{"formula": "cesium lutetium telluride (CsLuTe2)", "sg": "R-3m", "xc": "hybrid DFT (HSE06)", "calculated bandgap energy [eV]": 1.9}
{"formula": "calcium lanthanum nickel oxide (CaLaNiO4)", "sg": "I4mm", "xc": "r²SCAN+U", "calculated bandgap energy [eV]": 0.0}
{"formula": "NdY2O3Br3", "sg": "P-3m1", "xc": "r²SCAN+rVV10", "remark": "4f levels left out", "calculated bandgap energy [eV]": 3.8}
{"formula": "lutetium zirconium oxide (Lu2ZrO5)", "sg": "I-4m2", "xc": "hybrid DFT (HSE06)", "calculated bandgap energy [eV]": 4.5}
{"formula": "alpha-Sn", "sg": "Fd-3m", "experiment": "band gap = 0.0 eV (α, 300 K)", "xc": "WC+SOC", "calculated bandgap energy [eV]": 0.0}
{"formula": "indium tungsten oxide (In6WO12)", "sg": "R-3", "xc": "DFT (r2SCAN)", "calculated bandgap energy [eV]": 2.7}
{"formula": "InAlPSb", "sg": "Pmm2", "case": "uniaxial [100] strain of +0.75%", "xc": "optB88-vdW", "calculated bandgap energy [eV]": 0.2}
{"formula": "lithium magnesium hafnium nitride (Li2Mg4Hf9N14)", "sg": "P-3m1", "xc": "r²SCAN+rVV10", "calculated bandgap energy [eV]": 0.0}
{"formula": "Ga2PSb", "sg": "P-4m2", "case": "lattice fixed to that of In2PSb", "xc": "DFT-LDA", "calculated bandgap energy [eV]": 0.0}
{"formula": "Cs2SnI4Br2", "sg": "I4/mmm", "experiment": "Cs2SnI4Br2 (alloy, Fm-3m): optical gap = 1.4 eV (film, UV-vis-NIR absorption edge)", "xc": "hybrid DFT (HSE06)", "calculated bandgap energy [eV]": 1.0}
{"formula": "galena (PbS)", "sg": "Fm-3m", "experiment": "band gap = 0.4 eV (298 K)", "xc": "DFT (PBE)", "calculated bandgap energy [eV]": 0.4}
{"formula": "HP3-SiS2", "xc": "hybrid DFT (HSE06)", "calculated bandgap energy [eV]": 4.3}
{"formula": "RbWF4", "sg": "P4/mbm", "xc": "DFT (r2SCAN)", "calculated bandgap energy [eV]": 1.8}
{"formula": "hexagonal K3Sb", "experiment": "band gap = 1.1 eV (α)", "xc": "hybrid DFT (HSE06)", "calculated bandgap energy [eV]": 1.0}
{"formula": "yttrium aluminum nitride (YAlN2)", "sg": "P3m1", "case": "-2% biaxial strain parallel to (0001)", "xc": "GW (G0W0 from PBEsol)", "calculated bandgap energy [eV]": 2.7}
{"formula": "Na5As2H", "sg": "I41md", "xc": "hybrid DFT (HSE06)", "calculated bandgap energy [eV]": 1.1}